Calculated properties

| compound | symmetry | case | theory | remark | result | observed |
|---|---|---|---|---|---|---|
| Fd-3m CoCr2O4(110) on Pnma CaZrO3(001) | - | - | r2SCAN+rVV10 | - | separation work 2.63 J/m2; shortest interatomic distance across the interface 1.91 Å; interface dipole barrier 1.34 eV | - |
| tetragonal ZrFePd₆ | P4/mmm, #123 | - | DFT-r2SCAN | - | spectral position of the reflectivity minimum 690 nm; reflectance R(λ_dip) 54 % | - |
| melt-quenched amorphous SiBOxNy (Si:B = 75:25, O:N = 35:65) | - | - | r2SCAN+rVV10 | a learned potential made the glass | longitudinal sound speed c_L 8.50 km/s; shear wave speed 4.88 km/s | - |
| GaSe on Mo0.5W0.5Se2 | - | - | r2SCAN+rVV10 with HSE06 band edges | this method failed a lab check: barrier for holes | E_v(bottom layer) - E_v(top layer) 0.910 eV | - |
| hexagonal Zr₄PtB₆ | P-6m2, #187 | - | DFT-r2SCAN | - | cell volume per atom 11.8 Å3/atom | - |
| tetragonal Ca₂NiPdN | P4/mmm, #123 | - | DFT-r2SCAN | - | NN Ni–N separation 1.76 Å; NN Ca–N separation 2.49 Å; NN Ca–Pd separation 3.05 Å | - |
| rhombohedral magnesium telluride | R3m, #160 | - | DFT-r2SCAN | - | cell volume per atom 33.8 Å3/atom | MgTe (P63mc): volume = 33.00 Å³/atom (diffraction) |
| orthorhombic elemental manganese | Cmcm, #63 | - | DFT-r2SCAN | - | largest magnetic moment from the spin density integrated over an atomic sphere 3.84 μB | Mn (I-43m): ordered moment = 1.7 μB (for Mn) |
| cubic GdHg | Pm-3m, #221 | - | DFT-r2SCAN | metallic, and in good metals electrons carry most of the heat | bulk modulus divided by modulus of rigidity 2.70; P-wave velocity V_P 2.98 km/s; v_t 1.48 km/s; average elastic wave velocity v_m 1.67 km/s; Debye temperature T_D 168 K; amorphous limit of the lattice thermal conductivity 0.38 W m⁻¹ K⁻¹ | - |
| triclinic CaAg₆F₁₂ | P1, #1 | - | DFT-r2SCAN | - | phonon free energy F_ph(50 K) 35 meV per atom; phonon free energy F_ph(100 K) 30 meV per atom; phonon free energy F_ph(200 K) 10 meV per atom; phonon free energy F_ph(298 K) -20 meV per atom; phonon free energy F_ph(600 K) -156 meV per atom; phonon free energy F_ph(1000 K) -393 meV per atom | - |
| CaMgAl | Amm2 | - | DFT-r2SCAN | - | cell volume per atom 24.3 Å3/atom | - |
| NiCo5O12 | P-1 | at 300 K | r2SCAN+U+rVV10 | - | third-order force as a percentage of the second-order force for classical thermal displacements 12; percentage of the inverse lifetime of heat-carrying phonons due to four-phonon collisions 5 | - |
| trigonal Sc₃GaCN | P-3m1, #164 | - | DFT-r2SCAN | - | magnetisation μ_0M 0.032 T; spin polarization of the density of states at the Fermi level -1 % | - |
| cubic TlPd₃O₄ | Fm-3m, #225 | - | r2SCAN+SOC | The undoped crystal's own electrons and holes change the coefficient by 10 μV/K or more up to 10¹⁸ per cm³ at 900 K, and the second set's often at heavier doping and lower temperature too. Those values hang on the gap, and on giving electrons and holes the same relaxation time. r2SCAN usually makes a gap too narrow. HSE06 gives these bands a gap of 1.96 eV | Seebeck coefficient S of the undoped material at 900 K -55 μV K⁻¹ | - |
| monoclinic Na₂NpO₂Br₄ | C2/m, #12 | - | DFT-HSE06 | - | magnitude of the largest Np magnetic moment within atomic spheres 0.81 μB | - |
| Ba3PdO | C2/c | - | DFT-HSE06 | - | calculated E_gap 0.00 eV | - |
| rhombohedral La₂NiAl | R3m, #160 | - | DFT-r2SCAN | - | spectral position of the reflectivity minimum 580 nm; reflectance R(λ_dip) 56 % | - |
| monoclinic La₅Ga₄ | C2/m, #12 | - | DFT-r2SCAN | - | calculated E_gap 0.00 eV | - |
| MoP4 | C2/c | - | DFT-r2SCAN | - | principal component of the electric field gradient at the molybdenum site 9.48 ×10²¹ V/m²; EFG asymmetry parameter η at the Mo site 0.14; absolute value of the nuclear quadrupole coupling constant of molybdenum 5.04 MHz; highest pure quadrupole resonance frequency of molybdenum 1.51 MHz | - |
| trigonal Ag₃In₂ | P-3m1, #164 | - | r2SCAN+SOC | - | N(E) within ~0.2 eV of E_F 0.252 states/eV per atom | - |
| BaTi2O5 | Pnma | N on O's site, site 4c at 0.33 0.25 0.07 | r2SCAN with HSE06 band edges | further charges may be stable | zero-phonon line for electron capture in charge state 0 2.54 eV; d_FC (electron capture, initial charge state 0) 1.10 eV; mean phonon energy of the q → q − 1 electron-capture transition with q = 0 66 meV; lower bound to the Huang-Rhys S factor for electron capture at a centre in charge state 0 16.8; classical nonradiative multiphonon (NMP) barrier for electron capture in charge state 0 0.47 eV; emission peak energy for radiative electron capture in charge state 0 1.44 eV | - |
| trigonal Ho₂O₂(CN₂) | P-3m1, #164 | - | DFT-r2SCAN | - | m_e* (∥ ab) 0.60 m₀; electron m* (∥ c) 1.2 m₀ | - |
| rhombohedral CdAlAsSe | R3m, #160 | at 300 K | r2SCAN+rVV10 | - | median phonon MFP for thermal transport 53 nm; median group velocity v_g of the heat carriers 2.3 km/s; median phonon scattering time for heat-carrying modes 26 ps | - |
| BaMnGa3 | Pm-3m | - | DFT-r2SCAN | - | intensity reflection coefficient at 450 nm 52 %; intensity reflection coefficient at 550 nm 47 %; intensity reflection coefficient at 633 nm 46 %; intensity reflection coefficient at 650 nm 48 % | - |
| α-ThSi2-type americium disilicide | - | - | DFT-r2SCAN | - | americium 6d density of states at the Fermi energy per eV per americium atom 0.29; americium 5f density of states at the Fermi energy per eV per americium atom 0.26; silicon 3p density of states at the Fermi energy per eV per silicon atom 0.095 | - |
| trigonal PuCm₂O₆ | P-3m1, #164 | - | r2SCAN+U | - | average partial charge on plutonium by Bader partitioning 2.61 e; average Bader charge of Cm 2.28 e; average partial charge on oxygen by Bader partitioning -1.19 e | - |
| orthorhombic C₅H₃Br₂N | Pnma, #62 | - | r2SCAN+rVV10 | - | effective electron mass in the a direction 2.4 m₀; electron effective mass along b 3.1 m₀; electron m* (∥ c) 21 m₀ | - |
| monoclinic RbPuBr₆ | C2/m, #12 | - | r2SCAN+rVV10 shifted to the HSE06 gap | - | principal refractive index at 589 nm (axis inclined 36° to c) 2.43; b-axis refractive index at 589 nm 2.39; 589 nm refractive index along an indicatrix axis inclined at 51° to a 2.50 | - |
| monoclinic Hf₃SnO₈ | P2, #3 | - | DFT-r2SCAN | - | stiffness matrix element C44 64.2 GPa; stiffness matrix element C55 109 GPa; stiffness matrix element C66 110 GPa; stiffness matrix element C15 -2.4 GPa; stiffness matrix element C25 -13.7 GPa; stiffness matrix element C35 -3.8 GPa | - |
| rhombohedral hafnium(IV) sulfide | R-3m, #166 | interstitial lithium (Liᵢ) | DFT-HSE06 | - | charge-state transition level (0/+1) referenced to the VBM 1.76 eV; charge-state transition level (0/+1) under the CBM 0.02 eV | - |
| tetragonal SrAu₂Te₂ | I4/mmm, #139 | - | DFT (LDA) | - | lowest q = 0 optical phonon frequency ν_opt (minus sign if imaginary) 29.67 cm⁻¹ | - |
| YB₆(111)/TaN(10-10) (P-62m) interface | - | - | r2SCAN+rVV10 | - | separation work 3.63 J/m2; shortest interatomic distance across the interface 1.57 Å; contact potential 0.19 eV | - |